DFT results

* Mn3Ba2As2O2 (I4/mmm): DFT-r2SCAN Cv(50 K) 63.0 J/(mol K), Cv(100 K) 135.9 J/(mol K), Cv(200 K) 191.7 J/(mol K), Cv(298 K) 208.8 J/(mol K), Cv(600 K) 220.5 J/(mol K), Cv(1000 K) 223.2 J/(mol K)
* Sr2VO4 (P21/c): r²SCAN+U Cv(50 K) 31.5 J/(mol K), Cv(100 K) 76.3 J/(mol K), Cv(200 K) 121.8 J/(mol K), Cv(298 K) 142.1 J/(mol K), Cv(600 K) 164.5 J/(mol K), Cv(1000 K) 170.8 J/(mol K); vs experiment: Sr2VO4 (I4/mmm): heat capacity 158 J/(mol K) (280.4 K, quoted from the authors' unpublished work)
* wurtzite beryllium sulphide (BeS): DFT-r2SCAN Cv(50 K) 2.2 J/(mol K), Cv(100 K) 10.6 J/(mol K), Cv(200 K) 26.6 J/(mol K), Cv(298 K) 36.0 J/(mol K), Cv(600 K) 45.6 J/(mol K), Cv(1000 K) 48.2 J/(mol K); vs experiment: BeS (F-43m): heat capacity 34 J/(mol K) (298 K)
* BiBa3O3Cl3 (Pnma): r²SCAN+rVV10 Cv(50 K) 89 J/(mol K), Cv(100 K) 157 J/(mol K), Cv(200 K) 208 J/(mol K), Cv(298 K) 227 J/(mol K), Cv(600 K) 243 J/(mol K), Cv(1000 K) 247 J/(mol K)
* A15 trivanadium silicide (V3Si) (Pm-3n): DFT-r2SCAN Cv(50 K) 10.8 J/(mol K), Cv(100 K) 44.0 J/(mol K), Cv(200 K) 78.0 J/(mol K), Cv(298 K) 88.8 J/(mol K), Cv(600 K) 96.8 J/(mol K), Cv(1000 K) 98.8 J/(mol K); vs experiment: heat capacity 91.4 J/(mol K) (298.15 K)
* VSiO(PO4)2 (P4/ncc): r²SCAN+U Cv(50 K) 27 J/(mol K), Cv(100 K) 74 J/(mol K), Cv(200 K) 150 J/(mol K), Cv(298 K) 199 J/(mol K), Cv(600 K) 272 J/(mol K), Cv(1000 K) 303 J/(mol K)
* CdCs3Br5 (I4/mcm): r²SCAN+rVV10 Cv(50 K) 157.5 J/(mol K), Cv(100 K) 198.9 J/(mol K), Cv(200 K) 216.9 J/(mol K), Cv(298 K) 221.4 J/(mol K), Cv(600 K) 223.2 J/(mol K), Cv(1000 K) 224.1 J/(mol K)
* TbMoO4F (P21/c): DFT-r2SCAN Cv(50 K) 26.6 J/(mol K), Cv(100 K) 65.8 J/(mol K), Cv(200 K) 111.3 J/(mol K), Cv(298 K) 133.7 J/(mol K), Cv(600 K) 160.3 J/(mol K), Cv(1000 K) 168.7 J/(mol K)
* chalcopyrite silver aluminum disulfide (AgAlS2): DFT-r2SCAN Cv(50 K) 28.0 J/(mol K), Cv(100 K) 50.4 J/(mol K), Cv(200 K) 76.8 J/(mol K), Cv(298 K) 87.6 J/(mol K), Cv(600 K) 96.4 J/(mol K), Cv(1000 K) 98.4 J/(mol K)
* Ta4SrO11 (P6322): DFT-r2SCAN Cv(50 K) 48 J/(mol K), Cv(100 K) 125 J/(mol K), Cv(200 K) 238 J/(mol K), Cv(298 K) 299 J/(mol K), Cv(600 K) 366 J/(mol K), Cv(1000 K) 387 J/(mol K)
* CsCl-type CoSc: DFT-r2SCAN Cv(50 K) 8.4 J/(mol K), Cv(100 K) 27.6 J/(mol K), Cv(200 K) 42.2 J/(mol K), Cv(298 K) 46.2 J/(mol K), Cv(600 K) 49.0 J/(mol K), Cv(1000 K) 49.6 J/(mol K)
* La4N2Te3 (Pnma): r²SCAN+rVV10 Cv(50 K) 90.9 J/(mol K), Cv(100 K) 149.4 J/(mol K), Cv(200 K) 190.8 J/(mol K), Cv(298 K) 207.0 J/(mol K), Cv(600 K) 219.6 J/(mol K), Cv(1000 K) 222.3 J/(mol K)